Simulation summary

We ran DFT (r2SCAN) on a neutral Se interstitial in Sr2Cu3Se2O2 (space group I4/mmm) (36-atom cell, from the pure elements) (remark: doubtful: a missing or small moment may come from starting with too little spin, or none) and found that its formation energy E_f is 2.16 eV.
We ran DFT (LDA) on FeRhNi4 (space group Amm2, no. 38) (remark: doubtful: it includes the strain energy of another functional's geometry) and found that its formation energy per atom is 0.00 eV/atom.
When alpha-TeO2 (space group P41212, no. 92) (structure from r2SCAN relaxation) is calculated with LC-ωPBE, the calculated E_g^dir is 9.27 eV. When it is measured, the smallest direct gap is 3.79 eV (alpha-TeO2 (paratellurite), powder, diffuse reflectance spectroscopy).
We ran r2SCAN with HSE06 band edges on the La_Sr defect in Sr6SnO8 (space group Fm-3m, no. 225) (under the most favorable growth conditions for the defect) (remark: further charges may be stable) and found that its formation energy E_f of the defect with charge +1 for a Fermi level at the top of the valence band is -2.67 eV and its formation energy E_f of the defect with charge -1 for a Fermi level at the top of the valence band is 5.35 eV.
We ran DFT (r2SCAN) on Ba(O2)3 (space group C2/c, no. 15) and found that its G-modulus is 9 GPa and its Young's modulus E is 25 GPa.
When Nb2SiTe4 (space group P-1) is calculated with r2SCAN+rVV10, the monolayer electron affinity is 4.24 eV, the geometric thickness of one layer (without vdW radii) is 3.76 angstrom, the centre-to-centre layer separation in the crystal is 7.18 angstrom and the shortest interatomic distance between layers is 3.90 angstrom.
When SrNiRuGe2 (space group I-4m2) is calculated with DFT-PBEsol, the density of states N(E) averaged over approximately E_F ± 0.2 eV is 0.381 states/eV per atom, the shear modulus (VRH average) is 57.42 GPa, the aggregate Young's modulus Y (VRH) is 142.0 GPa, the elastic modulus C11 is 180.4 GPa, the elastic modulus C12 is 73.02 GPa and the elastic modulus C13 is 60.11 GPa.
We ran DFT (r2SCAN) on BaSO4 (space group P21/c) and found that its distance to the convex hull is 22 meV atom⁻¹, its cohesive energy is 5.16 eV/atom and its mass density is 4.23 g/cm3. In the lab, BaSO4 (Pnma) shows a cohesive energy of 2929 kJ/mol (298.15 K, enthalpy of atomisation at 298 K). In the lab, BaSO4 (rhombic, Pnma) shows a density of 4.5 g/cm³.
When Zr5Zn4Al (space group P4/mmm, no. 123) is calculated with DFT (r2SCAN), the interband ε_2 averaged over 800–2500 nm is 31.
When the Sb_In defect in In2AlSb3 (space group I-4m2, no. 119) (under the most favorable growth conditions for the defect) is calculated with r2SCAN+rVV10 with HSE06 band edges, the formation energy for E_F in the middle of the band gap is 1.27 eV.
When VFeRuAl (space group F-43m, no. 216) is calculated with r2SCAN with spin–orbit coupling (remark: The undoped crystal's own electrons and holes change the coefficient by 10 μV/K or more up to 10²⁰ per cm³ at 300 K, up to 10²¹ at 600 K and up to 10²¹ at 900 K, and the second set's often at heavier doping and lower temperature too. Those values, of which some even have their sign reversed, hang on the overlap, and on giving electrons and holes the same relaxation time. HSE06 gives these bands a gap of 0.71 eV), the thermopower of the undoped material at room temperature assuming DOS-proportional scattering is -27 uV/K, the thermopower of the undoped material at 600 K assuming DOS-proportional scattering is -36 uV/K and the thermopower of the undoped material at 900 K assuming DOS-proportional scattering is -36 uV/K.
We ran DFT (r2SCAN) on Pb3Ti2O7 (space group I4/mmm, no. 139) and found that its distance to the convex hull is 67 meV atom⁻¹, its cohesive energy is 5.40 eV/atom, its mass density is 8.63 g/cm3 and its formation energy per atom including spin-orbit coupling is -2.177 eV/atom.
We ran DFT (r2SCAN) on VNi6Sn (space group P4/mmm, no. 123) and found that its G-modulus is 93.0 GPa, its Young's modulus E is 243 GPa, its lateral contraction ratio ν is 0.31, its mass density is 9.25 g/cm3, its modulus of hydrostatic compression is 208 GPa and its elastic anisotropy (universal index) is 0.46.
When ZnC2N2S2 (space group C2/c, no. 15) is calculated with DFT (r2SCAN), the electron effective mass m* is 1.08 m₀.
We ran DFT (r2SCAN) on ScIn(AsO4)2 (space group I-4m2, no. 119) (at T = 600 K) and found that its a-axis lattice thermal conductivity is 3.3 W/(m K), its lattice thermal conductivity κ_l in the b direction is 3.3 W/(m K) and its lattice thermal conductivity along the c axis is 3.9 W/(m K).
When delafossite CuCoO2 (space group R-3m, no. 166) is calculated with DFT (r2SCAN), the G-modulus is 78 GPa and the Young's modulus E is 207 GPa.
When the Mg_La defect in La2O2Se (space group P-3m1, no. 164) is calculated with r2SCAN with HSE06 band edges (remark: further charges may be stable), the E_ZPL (electron capture, initial charge 0) is 2.82 eV, the E_rel (e⁻ capture at q = 0) is 0.45 eV, the average phonon energy ⟨ħω⟩ for electron trapping at a defect of charge 0 is 30 meV, the lower bound on the HR factor for electron capture at charge 0 is 15.3, the classical ΔE_b for nonradiative electron capture at charge 0 is 3.09 eV and the emission peak energy for radiative electron capture in charge state 0 is 2.37 eV.
When the (010) WRh5 surface (space group Amm2, no. 38) (film thickness 8.2 Å) is calculated with r2SCAN+SOC, the vacuum work function is 4.46 eV.
We ran hybrid DFT (HSE06) on ScNb2O6 (space group P21/c) and found that its calculated single-spin-channel band gap is 4.38 eV.
When BaMoO4(101) covered by TiO2(101) (P42/mnm) is calculated with r2SCAN+rVV10, the interfacial work of separation is 0.853 J/m2, the shortest film–substrate distance is 1.94 angstrom and the interfacial dipole energy is 2.26 eV.
We ran G0W0@r2SCAN on CaSn2O4 (space group Imma) and found that its calculated smallest vertical QP gap minus fundamental QP gap (G₀W₀ without e–h interaction) is 0.18 eV.
We ran r2SCAN+rVV10 on CsOsOBr4 (space group C2/m, no. 12) and found that its shortest Os–O distance is 1.88 angstrom, its shortest Os–Br distance is 2.48 angstrom and its shortest Cs–Br distance is 3.50 angstrom.
When MnIr2Te6 (space group C2/m, no. 12) is calculated with r2SCAN with spin–orbit coupling, the spin magnetization is 0.16 T.
We ran DFT (r2SCAN) on SrGa2P2 (space group P2/m) and found that its distance to the convex hull is 0.0 meV atom⁻¹, its cohesive energy is 3.65 eV/atom and its mass density is 4.29 g/cm3.
We ran DFT (r2SCAN) on YPd5P (space group P4/mmm, no. 123) and found that its electric field gradient (EFG) V_zz at yttrium nuclei is -0.26 ×10²¹ V/m², its Y quadrupolar asymmetry parameter η_Q is 0.00, its electric field gradient (EFG) V_zz at phosphorus nuclei is 1.55 ×10²¹ V/m² and its P quadrupolar asymmetry parameter η_Q is 0.00.
We ran DFT (r2SCAN) on Mg2SiO4 (space group Cmc21, no. 36) (external pressure of 5 GPa) (remark: without LO-TO splitting) and found that its highest optical phonon frequency at Γ is 920 cm⁻¹. Experimentally, Mg2SiO4 (spinel, Fd-3m) at ambient pressure has a highest zone-centre phonon of 837 cm⁻¹ (powder, micro-Raman).
When the (0001) Mo2GaC MAX phase surface (outermost layer Ga, subsurface Mo and, on the other side, outermost layer Mo, subsurface C) is calculated with DFT (r2SCAN), the surface energy averaged over both terminations is 2.37 J/m2 and the directionally averaged mean tensile surface stress f is 2.1 N/m.
When SrIn4Ga3 (space group P4/mmm, no. 123) is calculated with DFT (r2SCAN), the atomic volume is 25.0 Å^3/atom.
We ran DFT (r2SCAN) on SrPbTi2O6 (space group Amm2, no. 38) and found that its mean Bader effective charge Q_B of Sr is 1.64 e, its mean Bader effective charge Q_B of Pb is 1.42 e, its mean Bader effective charge Q_B of Ti is 2.31 e and its mean Bader effective charge Q_B of O is -1.28 e.
We ran DFT (r2SCAN) on CoZr4S8 (space group C2/m, no. 12) and found that its second-order elastic constant C46 is -8.8 GPa.
When Ta migration by the interstitial mechanism in ZnO (space group P63mc) (wurtzite, charge +5) is calculated with DFT (r2SCAN) (remark: In r2SCAN a form with the displaced host atom further from the guest, or the host further rearranged, lies up to 0.8 eV below the lowest compact form), the barrier to migration along the (0 0 1) plane is 1.23 eV and the upper limit of the migration energy for three-dimensional diffusion is 1.44 eV.
When P-4m2 AlGaAs2(100) [zincblende (110)] on R-3m BaGeF6(11-20) is calculated with r2SCAN+rVV10 with HSE06 band edges, the valence band offset E_v(AlGaAs2) − E_v(BaGeF6) is 6.16 eV and the conduction band offset E_c(AlGaAs2) − E_c(BaGeF6) is -0.64 eV.